Computed values

WC predicts that NiAl2Cu5 [Pmmm] has a density of states within about 0.2 eV of the Fermi level of 0.380 states/eV per atom.

HSEsol gives tetragonal Ge1 Ni5 Pb1 [P4/mmm, tetragonal] (on the lattice of Pt5PbGe) a density of states within about 0.2 eV of the Fermi level of 0.213 states/eV per atom, a shear modulus (Hill average) of 25.79 GPa, a Young's modulus (Hill average) of 60.21 GPa, an elastic constant C11 of 69.79 GPa, an elastic constant C12 of 28.50 GPa and an elastic constant C13 of 7.96 GPa.

DFT (LDA) gives TaRhAu [I4mm] (-3.6% biaxial strain in the (001) plane) a density of states within about 0.2 eV of the Fermi level of 0.664 states/eV per atom, a mean Fermi velocity of 3.622 10⁵ m/s, an energy relative to the unstrained cell of 53.17 meV/atom and a mean in-plane stress, positive in tension of -14.46 GPa.

DFT (r2SCAN) predicts that a (11-20)-oriented surface of hexagonal As1 N2 S1 Zr4 [P-6m2, hexagonal] (6.8 Å film) has a density of states within about 0.2 eV of the Fermi level of 0.487 states/eV per atom.

hybrid DFT (HSE06) gives orthorhombic Ag2 Pd1 Sr1 [Cmcm, orthorhombic] a density of states within about 0.2 eV of the Fermi level of 0.264 states/eV per atom.

DFT (PBEsol) gives orthorhombic Hf1 Si2 Ti1 W2 [Amm2, orthorhombic] a density of states within about 0.2 eV of the Fermi level of 0.569 states/eV per atom.

HSEsol gives a (010) film of V3WRu2 (about 13 Å thick ({110} on the underlying cubic axes), with Co for the outermost Ru) a density of states within about 0.2 eV of the Fermi level of 0.374 states/eV per atom.

Experimentally, unstrained FePt3 (Pm-3m) has an ordered moment of 3.3 μB (for Fe, neutron diffraction). DFT (PBEsol) predicts that isoferroplatinum (FePt3) (+1.6% biaxial strain in the (001) plane) (remark: not the ground state) has a density of states within about 0.2 eV of the Fermi level of 1.194 states/eV per atom, a mean Fermi velocity of 3.013 10⁵ m/s, a spin polarisation near the Fermi level of -41.05 %, a largest spin moment on one atom of 3.211 μB, an energy relative to the unstrained cell of 6.900 meV/atom and a mean in-plane stress, positive in tension of 4.618 GPa.

DFT (r2SCAN) gives orthorhombic Al1 Mo2 Rh1 [Pmm2, orthorhombic] a density of states within about 0.2 eV of the Fermi level of 0.571 states/eV per atom, a mean Fermi velocity of 3.853 10⁵ m/s, a Drude plasma energy (mean over directions) of 4.639 eV and a resistivity times mean free path, ρλ (mean over directions) of 11.60 10⁻¹⁶ Ω m².

optB86b-vdW gives monoclinic Nb2 Pd1 Te6 [C2/m, monoclinic] a density of states within about 0.2 eV of the Fermi level of 0.303 states/eV per atom.

HSEsol gives hexagonal Cu2 Ge1 La2 Zn1 [P-6m2, hexagonal] a density of states within about 0.2 eV of the Fermi level of 0.721 states/eV per atom.

rev-vdW-DF2 predicts that tetragonal Ge1 Pt2 [I4/mmm, tetragonal] has a density of states within about 0.2 eV of the Fermi level of 0.280 states/eV per atom and a mean Fermi velocity of 10.12 10⁵ m/s.

DFT (LDA) predicts that Ni2Ag2SnSb [P4mm] (remark: doubtful) has a density of states within about 0.2 eV of the Fermi level of 0.441 states/eV per atom.

DFT (PBEsol) gives Pt2Cu3 [R-3m] (-2.4% biaxial strain in the (0001) plane) a density of states within about 0.2 eV of the Fermi level of 0.344 states/eV per atom, an energy relative to the unstrained cell of 20.27 meV/atom and a mean in-plane stress, positive in tension of -11.39 GPa.

TM gives MgZr3Pt2AuAl2 [Amm2] a density of states within about 0.2 eV of the Fermi level of 0.399 states/eV per atom.

MS-PBEl predicts that tetragonal Co2 Pt1 V3 [P4/mmm, tetragonal] (on the lattice of V3Rh2Pt) has a density of states within about 0.2 eV of the Fermi level of 1.168 states/eV per atom.